DFT results

Crystal  Space group  System  Method  Remark  Result  experiment
Zn4Se3S  P-43m  S vacancy  r²SCAN with HSE06 band edges  further charges may be stable  zero-phonon line for electron capture in charge state +1 1.57 eV; Franck-Condon shift d_FC for capture of an electron by a center of charge +1 1.25 eV; mean phonon energy ħω for electron capture at q = +1 12 meV; S (Huang–Rhys, lower bound) for e⁻ capture at q = +1 107.4; classical CC-diagram barrier to nonradiative electron trapping by a defect of charge +1 0.02 eV  -
Na1 O6 Os1 Y2  P21/c, monoclinic  -  r2SCAN  -  zz component of the Na electric-field-gradient tensor in its principal axis system -0.87 ×10²¹ V/m²; EFG asymmetry parameter η at the Na site 0.66; absolute value of the nuclear quadrupole coupling constant of sodium 2.19 MHz; highest Na NQR frequency 1.17 MHz; zz component of the Y electric-field-gradient tensor in its principal axis system -10.0 ×10²¹ V/m²; EFG asymmetry parameter η at the Y site 0.89  -
SrCdF4  I41/a  -  PBEsol+D3  -  m_e* 0.52 m₀  -
Cu1 Ge1 O3  R-3, rhombohedral  temperature: 600 K  r2SCAN  -  lattice thermal conductivity 1.8 W/mK; κ_lat without phonon-isotope scattering 1.8 W/mK; κ_L at 100 nm grain size 1.5 W/mK; phonon thermal diffusivity 0.79 mm²/s; C_V/V 2.21 MJ/(m³ K); heat-capacity-weighted relative anharmonic linewidth (% of phonon frequency) 4.1  -
beta-Mo2N  -  -  revTPSS  -  net magnetization 0.00 μ_B/atom  -
Br1 Cl5 Cs2 Th1  I4mm, tetragonal  -  r²SCAN+SOC  -  energy separation of the spin-split valence bands 0.00 meV; magnitude of the conduction-band spin splitting 1 meV  -
Ba4TeSeS2  P2/m  -  r²SCAN+rVV10  -  constant-volume specific heat capacity at 298 K 0.237 kJ/(kg K)  -
Ga1 Se2  P-1, triclinic  -  r²SCAN+SOC  The undoped crystal's own electrons and holes change the coefficient by 10 μV/K or more up to 10¹⁸ per cm³ at 600 K and up to 10¹⁹ at 900 K, and the second set's often at heavier doping and lower temperature too. Those values, of which some even have their sign reversed, hang on the gap, and on giving electrons and holes the same relaxation time. r2SCAN usually makes a gap too narrow. HSE06 gives these bands a gap of 1.34 eV  intrinsic electrical conductivity divided by the relaxation time at 600 K 0.0077 ×10¹⁸ per Ω m s; intrinsic electrical conductivity divided by the relaxation time at 900 K 0.15 ×10¹⁸ per Ω m s  -
In1 K1 Se2  I-42d, tetragonal  (211) face  r²SCAN+rVV10  -  surface energy 0.49 J/m2  -
Na2ScPS4  P2/m  -  MACE-MPA-0 (machine-learned potential)  -  frequency of the lowest Γ-point optical mode (negative values denote imaginary frequencies) -206.6 cm⁻¹  -
Ag1 Mn1 O6 Te1  P-31c, trigonal  -  r2SCAN  -  Ag spin moment magnitude (with SOC) 0.45 μB; Mn spin moment magnitude (with SOC) 2.45 μB; total spin magnetic moment with spin-orbit coupling 2.01 μB per formula unit  -
Hg2 I2 Sn1  Cmmm, orthorhombic  -  r²SCAN+rVV10  -  plasma frequency 1.67 eV; square root of the mean-square Fermi velocity 7.11 ×10⁵ m/s; ρ_0 × λ 146 ×10⁻¹⁶ Ω m²; lowest Drude plasma frequency 0.59 eV; Drude plasma energy (maximum over directions) 2.76 eV; product of resistivity and electron mean free path along the most favourable axis 58.3 ×10⁻¹⁶ Ω m²  -
Al6 Fe1  Cmcm, orthorhombic  -  r2SCAN  -  root-mean-square displacement of Fe along one axis at 0 K 0.038 Å; root-mean-square displacement of Al along one axis at 0 K 0.054 Å  -
N2 S1 Th2  P-3m1, trigonal  hole carriers  HSE06+SOC  -  maximum PF/τ at room temperature 17 ×10¹⁰ W/(m K² s); maximum PF/τ at 600 K 34 ×10¹⁰ W/(m K² s); maximum PF/τ at 900 K 49 ×10¹⁰ W/(m K² s)  -
Ir5Pt6Cu4  P-3m1  -  r2SCAN  -  net magnetization 0.00 μ_B/atom  -
Au5 Mg6 Sn1  Immm, orthorhombic  -  r2SCAN  -  formation enthalpy -0.51 eV/atom  -
Ir2 Si1 Sr2  C2/c, monoclinic  -  r2SCAN  -  modulus of rigidity (G) 35.4 GPa; modulus of elasticity 94.2 GPa; Poisson's ratio ν 0.33; crystal density 8.76 g cm⁻³; K 89.9 GPa; universal anisotropy 0.40  -
C2 Ni1 Y1  P4/nmm, tetragonal  -  r2SCAN  -  crystal density 6.18 g cm⁻³; cohesive energy 6.32 eV/atom; Fermi-level density of states 0.416 per eV per atom  -
Ga5 Nb1 Rh6  Immm, orthorhombic  -  r2SCAN  -  interband imaginary permittivity ε″ at 3 eV 18; interband imaginary permittivity ε″ at 5 eV 9.3  -
SeF  P1  -  r²SCAN+rVV10 shifted to the HSE06 gap  -  computed onset–gap separation (E_onset − E_gap) 0.13 eV; direct optical absorption onset E_onset at 10 μm⁻¹ 2.61 eV; absorption coefficient at 589 nm from direct transitions 0.00 per μm; ideal solar conversion efficiency of a 0.5 micron thick PV cell without phonon-assisted absorption 12.6 %  -
Cd2 Mg1 Te3  Cc, monoclinic  -  r2SCAN  signs depend on the cell's orientation  d33 (SHG) -44.6 pm/V; d12 (SHG) -30.8 pm/V; d11 (SHG) 30.4 pm/V; d32 (SHG) 21.9 pm/V; d31 (SHG) 21.4 pm/V; d13 (SHG) 0.23 pm/V  -
Ca2 Ir2 La3  C2/m, monoclinic  -  r2SCAN  -  average net Bader charge per Ca atom 1.18 e; average net Bader charge per La atom 0.78 e; average net Bader charge per Ir atom -2.35 e  -
Cu2 Ga2 In1  P63/mmc, hexagonal  -  r2SCAN  -  electron occupation of the 4s subshell per gallium atom 1.2; occupied Ga 4s band center relative to the Fermi level -6.11 eV; electron occupation of the 4p subshell per gallium atom 2.2; occupied Ga 4p band center relative to the Fermi level -3.45 eV  -
F6 In1 Na1 W1  P-31c, trigonal  -  r²SCAN+U  -  electron effective mass m_e* along the c direction 28 m₀  -
O4 Tm1 V1  I41/amd, tetragonal  conduction-band electrons  HSE06  -  thermopower at 900 K for a doping level of 1e+18 cm⁻³ -655 μV K⁻¹; thermopower at 900 K for a doping level of 1e+19 cm⁻³ -457 μV K⁻¹; thermopower at 900 K for a doping level of 1e+20 cm⁻³ -264 μV K⁻¹; thermopower at 900 K for a doping level of 1e+21 cm⁻³ -100 μV K⁻¹  -
Sn2GeSi  C2  -  LAK  -  computed lowest direct bandgap 0.195 eV  -
Cu1 Mn2 O24 P6 Ti3  P1, triclinic  -  r²SCAN+U  -  stiffness coefficient c11 191 GPa; stiffness coefficient c12 110 GPa; stiffness coefficient c13 80.5 GPa; stiffness coefficient c22 175 GPa; stiffness coefficient c23 99.2 GPa; stiffness coefficient c33 198 GPa  -
bixbyite Ti2O3  Ia-3, cubic  -  r²SCAN+U with independent particles and r²SCAN+U's gap  -  polarization-dependent absorption edge shift 0.00 eV; electronic contribution to the relative permittivity at the independent-particle level 6.21; abs. coeff. (589 nm) 8.65 per μm; photovoltaic efficiency limit for an absorber thickness of 30 nm 4.3 %  Ti2O3 (R-3c): electronic permittivity = 27.7 (along c, IR reflectance oscillator fit)
Fe1 S1 Sb1  P21/c, monoclinic  -  rev-vdW-DF2  -  atomic volume 16.5 Å^3/atom  volume = 16.59 Å³/atom (diffraction)
TaNb2Au  Cmmm  -  r2SCAN  -  unscreened Drude plasma frequency ħω_p 5.42 eV; lowest bare plasma energy over all polarisations 4.57 eV; lowest plasmon energy ħω_pl 15.60 eV; localised surface plasmon Q factor (−ε_1/ε_2) for 633 nm light 0.43; percentage of solar radiation absorbed by an opaque slab 34 %; visible light transmittance of a 10 nm film 21 %  -
B1 La3 N2 O3  Pnma, orthorhombic  carbon-on-nitrogen substitution, 4c (0.24, 0.25, 0.3)  HSE06  -  (2+/3+) triple donor level above the valence band 0.00 eV; (2+/3+) triple donor level below the conduction band 2.15 eV; (+/2+) double donor level above the valence band 0.76 eV; (+/2+) double donor level below the conduction band 1.39 eV; (0/+) donor level above the valence band 1.07 eV; (0/+) donor level below the conduction band 1.08 eV  -
Cu1 La2 Si3  P-6m2, hexagonal  spin-orbit: if heavy  anisotropic Eliashberg theory in r²SCAN  -  anisotropic Eliashberg Tc with the r2SCAN functional (incl. SOC correction, if any) 1.3 K  -